Benchmark for β-GaSe (P63/mmc)

Highest zone-center phonon (calculated without LO-TO splitting): calculated: HSE06+D3(BJ) 318.6 cm⁻¹; r²SCAN+rVV10 310 cm⁻¹; PET-OMAD-S+D3(BJ) (machine-learned potential) 307.5 cm⁻¹; HSE06+D3 310.9 cm⁻¹; rev-vdW-DF2 297.5 cm⁻¹; PET-OMat-S+D3(BJ) (machine-learned potential) 299.5 cm⁻¹; PBEsol+D3(BJ) 312.6 cm⁻¹; LDA 315.6 cm⁻¹; rVV10 287 cm⁻¹; r²SCAN+D3(BJ) 310.7 cm⁻¹; vdW-DF-cx 303.7 cm⁻¹; PBE+D3(BJ) 303.7 cm⁻¹; r²SCAN+D4 310.2 cm⁻¹; PET-MAD-S 1.6+D3(BJ) (machine-learned potential) 303.8 cm⁻¹ | expt.: 306.4 cm⁻¹ (hexagonal layered (beta), single crystal, Raman scattering)
Electron mass: calculated: LDA 0.089 m_e; r²SCAN+rVV10 0.33 m_e; LDA (VWN) 0.09 m_e; PBEsol+D3(BJ) 0.099 m_e; PBE+D3(BJ) 0.108 m_e; GLLB-SC 0.145 m_e; r2SCAN 0.18 m_e | expt.: 0.5 m_e (hexagonal, in the basal plane)
Electronic dielectric constant: calculated: r²SCAN+rVV10 with independent particles and HSE06's gap 7.2; r2SCAN 6.79; r²SCAN+rVV10 shifted to the HSE06 gap 7.12; r²SCAN+rVV10 and r²SCAN 6.79; HSE06 6.6; r²SCAN and r²SCAN+rVV10 6.78; r²SCAN with independent particles and vdW-DF-cx's gap 8.67; r²SCAN with independent particles and HSE06's gap 7.45 | expt.: 7.44 (hexagonal, in the basal plane); 5.76 (hexagonal, along c)
Heat capacity at 300 K: calculated: r²SCAN+rVV10 47.2 J/(K mol GaSe) | expt.: 48.5 J/(mol K) (heat capacity, 298 K)
Band gap: calculated: LDA 0.73 eV; MS2 1.29 eV; PBE 0.81 eV; DSH 2.13 eV; rev-vdW-DF2 0.71 eV; GW (G0W0 from r²SCAN) 2.21 eV; DD-RSH-CAM with spin-orbit coupling 1.93 eV; PBE0 2.47 eV; LAK 1.53 eV; PBEsol 0.73 eV; r2SCAN 1.35 eV; PBEsol+D3(BJ) 0.80 eV; GW (G0W0 from HSE06) 2.31 eV; B3LYP 2.18 eV | expt.: 1.92 eV (powder, diffuse reflectance); 2.0 eV; 2.01 eV (295 K, photoluminescence peak); 2.09 eV (hexagonal)
Hole mobility at 300 K: calculated: AMSET without the carriers' screening of phonons (r²SCAN's bands fitted to HSE06's, with spin-orbit coupling) 133 cm²/(V s) | expt.: 210 cm²/(V s) (hexagonal, along c); 60 cm²/(V s) (hexagonal, in the basal plane)